When ZnO (wurtzite, P63mc) is measured, the hole mass is 0.59 m_e. When ZnO in F-43m is calculated with RPBE, the directionally averaged hole effective mass (harmonic mean) is 0.358 m_0.
When BeHg<sub>3</sub>Zn<sub>2</sub>S<sub>6</sub> in Cm is calculated with DFT-PBEsol, the directionally averaged hole effective mass (harmonic mean) is 0.249 m_0.
When LaLuAl<sub>2</sub>O<sub>6</sub> in P-3m1 is calculated with revPBE, the directionally averaged hole effective mass (harmonic mean) is 1.886 m_0.
When Cs<sub>2</sub>CdHgCl<sub>6</sub> in Fm-3m is calculated with PW91 (remark: doubtful), the directionally averaged hole effective mass (harmonic mean) is 0.586 m_0.
When HgMgS<sub>2</sub> in P3m1 is calculated with GLLB-SC, the directionally averaged hole effective mass (harmonic mean) is 0.426 m_0.
In experiments on unstrained CdGa2S4 (I-4), the hole mass is 0.59 m_e (single crystal, 10 K, analysis of measured exciton spectra). When CdGa<sub>2</sub>S<sub>4</sub> in Fd-3m (under uniaxial strain of -2.4% in the [001] direction) is calculated with DFT-PBEsol (remark: doubtful), the directionally averaged hole effective mass (harmonic mean) is 0.669 m_0.
We ran DFT-PBEsol on GeSi<sub>3</sub> in P3m1 (remark: doubtful: the gap is so narrow that the bands may be inverted) and found that its directionally averaged hole effective mass (harmonic mean) is 0.201 m_0.
We ran PBE+D3(BJ) on hexagonal La<sub>2</sub>O<sub>2</sub>S in P-3m1 (biaxially strained by +1.6% in the (0001) plane) and found that its directionally averaged hole effective mass (harmonic mean) is 1.886 m_0, its E<sub>strain</sub> is 5.533 meV/atom and its average of the two in-plane principal stresses (tension taken as positive) is 2.814 GPa.
We ran DFT-PBE on In<sub>2</sub>AlAs<sub>3</sub> in Pm (under uniaxial strain of -2.4% in the [100] direction) (remark: doubtful: the gap is so narrow that the bands may be inverted) and found that its directionally averaged hole effective mass (harmonic mean) is 0.079 m_0.
When spinel CoGa<sub>2</sub>O<sub>4</sub> is calculated with MS2, the directionally averaged hole effective mass (harmonic mean) is 2.979 m_0 and the largest atomic spin magnetic moment is 2.514 μB.
When Li<sub>5</sub>NbO<sub>5</sub> in C2/m is calculated with vdW-DF-cx (remark: doubtful), the directionally averaged hole effective mass (harmonic mean) is 1.868 m_0.
When rock-salt LiF is calculated with SCAN (remark: doubtful), the directionally averaged hole effective mass (harmonic mean) is 2.347 m_0.